Tm2Sn2O7 in Fd-3m by r2SCAN shifted to the HSE06 gap (remark: 4f levels left out) -> refractive index n (λ → ∞) 1.93, high-frequency relative permittivity 3.73, refractive index at 589 nm 1.96, Abbe no. 44, direct absorption edge (α = 1 μm⁻¹) 5.14 eV, theoretical offset of the absorption onset above the band gap 0.63 eV
cubic lead tin telluride Pb₃SnTe₄ in Pm3̄m by r2SCAN+rVV10 shifted to the HSE06 gap -> refractive index n (λ → ∞) 5.15, high-frequency relative permittivity 26.5, refractive index at 589 nm 7.59, direct absorption edge (α = 1 μm⁻¹) 0.72 eV, theoretical offset of the absorption onset above the band gap 0.36 eV, direct absorption edge (α = 10 μm⁻¹) 1.39 eV; vs experiment: Sn0.25Pb0.75Te (alloy, Fm-3m): electronic permittivity 38 (film, 300 K, infrared reflectivity)
trigonal silver nickel iron fluoride AgNiFeF₆ in P3̄1c by r2SCAN+U shifted to the HSE06 gap -> refractive index n (λ → ∞) 1.60, high-frequency relative permittivity 2.56, refractive index at 589 nm 1.64, long-wavelength refractive-index anisotropy 0.016, 589 nm birefringence 0.011, Abbe no. 16
Sr2InNbO6 in Fm-3m by r2SCAN shifted to the HSE06 gap -> refractive index n (λ → ∞) 2.00, high-frequency relative permittivity 4.01, refractive index at 589 nm 2.05, Abbe no. 33, direct absorption edge (α = 1 μm⁻¹) 5.33 eV, theoretical offset of the absorption onset above the band gap 0.08 eV
cubic radium samarium bismuth oxide Ra₂SmBiO₆ in Fm3̄m by r2SCAN shifted to the HSE06 gap (remark: 4f levels left out) -> refractive index n (λ → ∞) 2.04, high-frequency relative permittivity 4.17, refractive index at 589 nm 2.10, Abbe no. 26, direct absorption edge (α = 1 μm⁻¹) 4.17 eV, theoretical offset of the absorption onset above the band gap 0.47 eV
monoclinic NaP₄N₇ in C2/c by r2SCAN shifted to the HSE06 gap -> refractive index n (λ → ∞) 1.95, high-frequency relative permittivity 3.81, refractive index at 589 nm 1.98, long-wavelength refractive-index anisotropy 0.040, 589 nm birefringence 0.044, Abbe no. 46
monoclinic C₁₀H₁₀Cl₂ in P2₁ by r2SCAN+rVV10 shifted to the HSE06 gap -> refractive index n (λ → ∞) 1.78, high-frequency relative permittivity 3.17, refractive index at 589 nm 1.82, long-wavelength refractive-index anisotropy 0.075, 589 nm birefringence 0.093, Abbe no. 28
triclinic ZnB₁₂H₁₂ in P1̄ by r2SCAN+rVV10 shifted to the HSE06 gap -> refractive index n (λ → ∞) 1.84, high-frequency relative permittivity 3.40, refractive index at 589 nm 1.87, long-wavelength refractive-index anisotropy 0.110, 589 nm birefringence 0.121, Abbe no. 40